Computed values

- MoN$_3$Y$_2$ [P2$_1$/m, No. 11]: r²SCAN cell volume per atom 13 Å^3/atom
- NiAs-type PtBi [P63/mmc]: r2SCAN-L cell volume per atom 24 Å^3/atom; vs experimental value: volume = 22.13 Å³/atom (diffraction)
- BiSb5WO12 [P1]: GGA-PBEsol cell volume per atom 15 Å^3/atom
- Si$_2$Sn [Imma, No. 74]: PET-OMat-S (machine-learned potential) cell volume per atom 20 Å^3/atom